Computed values

chalcopyrite ZnSnAs2 (I-42d)
functional: PBEsol
elastic constant C44: 42.16 GPa
Poisson's ratio (Voigt–Reuss–Hill average): 0.277
polycrystalline longitudinal sound velocity: 4.328 km/s
transverse sound velocity vt of the polycrystalline aggregate: 2.405 km/s
elastic Debye temperature θD: 272.5 K
measured: transverse speed of sound = 2.49 km/s, Debye temperature = 271 K (chalcopyrite)

NbTi2ZrN4 (P4mm, No. 99)
functional: MACE-MPA-0 (machine-learned potential)
elastic constant C44: 85.34 GPa
Poisson's ratio (Voigt–Reuss–Hill average): 0.305
polycrystalline longitudinal sound velocity: 8.033 km/s
transverse sound velocity vt of the polycrystalline aggregate: 4.257 km/s
elastic Debye temperature θD: 642.3 K

HfNbN2 (P-6m2)
functional: PET-OMAD-S (machine-learned potential)
elastic constant C44: 126.6 GPa
Poisson's ratio (Voigt–Reuss–Hill average): 0.278
polycrystalline longitudinal sound velocity: 6.268 km/s
transverse sound velocity vt of the polycrystalline aggregate: 3.475 km/s
elastic Debye temperature θD: 520.1 K

NbP (I41md, No. 109)
functional: optB88-vdW
elastic constant C44: 94.28 GPa
Poisson's ratio (Voigt–Reuss–Hill average): 0.261
polycrystalline longitudinal sound velocity: 7.129 km/s
transverse sound velocity vt of the polycrystalline aggregate: 4.056 km/s
elastic Debye temperature θD: 530.4 K
measured: C44 = 109 GPa (tetragonal non-centrosymmetric, single crystal, 77 K, ultrasound pulse-echo)

AuCuSn2 (P-3m1)
functional: MACE-MPA-0 (machine-learned potential)
elastic constant C44: 25.45 GPa
Poisson's ratio (Voigt–Reuss–Hill average): 0.369
polycrystalline longitudinal sound velocity: 3.248 km/s
transverse sound velocity vt of the polycrystalline aggregate: 1.478 km/s
elastic Debye temperature θD: 178.3 K

LiRhAl2 (Fm-3m)
functional: PBEsol
elastic constant C44: 104.2 GPa
Poisson's ratio (Voigt–Reuss–Hill average): 0.285
polycrystalline longitudinal sound velocity: 6.501 km/s
transverse sound velocity vt of the polycrystalline aggregate: 3.564 km/s
elastic Debye temperature θD: 498.3 K

ZnCd2SeTe2 (I-4m2, No. 119)
functional: Stillinger-Weber (force field)
elastic constant C44: 25.21 GPa
Poisson's ratio (Voigt–Reuss–Hill average): 0.299
polycrystalline longitudinal sound velocity: 3.695 km/s
transverse sound velocity vt of the polycrystalline aggregate: 1.977 km/s
elastic Debye temperature θD: 211.8 K

V2CSi (R-3m)
functional: PET-MAD-S 1.6 (machine-learned potential)
elastic constant C44: 109.0 GPa
Poisson's ratio (Voigt–Reuss–Hill average): 0.251
polycrystalline longitudinal sound velocity: 7.837 km/s
transverse sound velocity vt of the polycrystalline aggregate: 4.520 km/s
elastic Debye temperature θD: 664.6 K

Al2AsP (P3m1)
functional: PET-OMAD-S (machine-learned potential)
elastic constant C44: 31.68 GPa
Poisson's ratio (Voigt–Reuss–Hill average): 0.281
Vickers hardness (empirical model): 5.742 GPa
polycrystalline longitudinal sound velocity: 6.379 km/s
transverse sound velocity vt of the polycrystalline aggregate: 3.521 km/s
elastic Debye temperature θD: 419.2 K

Cd2SrAs2 (P-3m1, No. 164)
functional: PET-OMAD-S (machine-learned potential)
elastic constant C44: 25.14 GPa
Poisson's ratio (Voigt–Reuss–Hill average): 0.267
polycrystalline longitudinal sound velocity: 3.820 km/s
transverse sound velocity vt of the polycrystalline aggregate: 2.154 km/s
elastic Debye temperature θD: 243.9 K

Au2Sc (I4/mmm, No. 139)
functional: CHGNet 0.3.0 (machine-learned potential)
elastic constant C44: 8.27 GPa
Poisson's ratio (Voigt–Reuss–Hill average): 0.445

AlIn2NAs2 (I-4m2, No. 119)
functional: PET-OMAD-S (machine-learned potential)
elastic constant C44: 44.24 GPa
Poisson's ratio (Voigt–Reuss–Hill average): 0.297
Vickers hardness (empirical model): 5.466 GPa
polycrystalline longitudinal sound velocity: 4.838 km/s
transverse sound velocity vt of the polycrystalline aggregate: 2.598 km/s
elastic Debye temperature θD: 309.6 K